First-principles data

[r²SCAN+rVV10] Tl3I2Br (Cmmm): vertical energy spacing from the valence band edge to the next band below = 0.11 eV, smallest splitting between the lowest and next conduction bands near the conduction band minimum = 0.65 eV, smallest energy separation to the next band among states near the valence band maximum = 0.09 eV
[r²SCAN+rVV10] Ra2LuBiO6 (Fm-3m): cell volume per atom = 15.9 Å^3/atom
[SevenNet-0 (machine-learned potential)] rock salt strontium monotelluride (Fm-3m): cell volume per atom = 38.1 Å^3/atom
[PBEsol] distrontium germanide (Pnma): density = 4.216 g/cc, mean distance to the closest neighbouring atom = 3.177 angstrom, lattice parameter a = 8.013 angstrom, b lattice parameter = 5.123 angstrom, unit-cell parameter c = 9.511 angstrom, average Ge-site bond length (9 nearest neighbors) = 3.378 angstrom [lab value: a = 8.153, b = 5.166, c = 9.593 Å (diffraction, on the paper's own axes)]
[HSE06] Li2SrTiO4 (I-42m): enthalpy of formation = -2.79 eV atom⁻¹
[HSE06] Y2BeO4 (Pnma): computed minimum direct band gap = 5.41 eV
[PBEsol] cristobalite-type BPO4 (I-4), +1.5% biaxial strain in the (001) plane: G_VRH = 58.45 GPa, modulus of elasticity (Hill average) = 128.5 GPa, c11 = 144.5 GPa, c12 = -41.46 GPa, c13 = 39.13 GPa
[r2SCAN] Sc3Zr2Si3 (P63/mcm): vF (rms) = 2.65 10⁵ m/s
[rev-vdW-DF2] B2AsSb (P-4m2), +3% biaxial strain in the (100) plane: computed lowest direct bandgap = 0.605 eV
[PBE] K2CuSb (Cmcm): net magnetic moment μ = 0.00 μB per atom
[PBE] ordered Sn0.5Si0.5O2 (P63mc): density = 2.559 g/cc, mean distance to the closest neighbouring atom = 1.671 angstrom, lattice parameter a = 5.786 angstrom, unit-cell parameter c = 9.434 angstrom, average Sn-site bond length (4 nearest neighbors) = 1.920 angstrom
[r²SCAN+rVV10] NaGaSe2 (I-42d): density = 4.04 g/cc, atomization energy per atom = 3.39 eV atom⁻¹